Q: What cell volume V has been measured for NpAl3 (Pm-3m, 4 atoms per cell)?
A: 77.42 Å³.

Task: give the experimental result for H5C6IO (P21/c, 52 atoms per cell, 300 K, diffraction).
Answer: cell volume V 610.2 Å³

Task: give the experimental result for Tm2MoO6 (C2/c, Z = 8, diffraction).
Answer: cell volume V 896.3 Å³

Q: What cell volume V has been measured for NbSi2 (CrSi2 type (C40), P6222, 9 atoms per cell, X-ray diffraction)?
A: 130.4 Å³.

Task: give the experimental result for MgO (Fm-3m, Z = 4, 300 K, diffraction).
Answer: cell volume V 74.77 Å³

Task: give the experimental result for Ba(AuS)2 (I41/amd, 20 atoms per cell, 293 K, X-ray diffraction).
Answer: cell volume V 522.1 Å³

Q: What cell volume V has been measured for NdS (Fm-3m, 8 atoms per cell, diffraction)?
A: 183.3 Å³.

Q: What cell volume V has been measured for RbAuO2 (Cmcm, 16 atoms per cell, diffraction)?
A: 334.3 Å³.

Q: What cell volume V has been measured for SnAs (NaCl-type, Fm-3m, Z = 4, diffraction)?
A: 187.7 Å³.

Q: What cell volume V has been measured for MnSb (B8_1, P63/mmc, 4 atoms per cell)?
A: 85.47 Å³.

Q: What cell volume V has been measured for PuRu2 (Cu2Mg type, Fd-3m, Z = 8, Pu-rich)?
A: 417.8 Å³.

Q: What cell volume V has been measured for Ca3Al2Si3O12 (Ia-3d, Z = 8, 100 K, diffraction)?
A: 1659 Å³.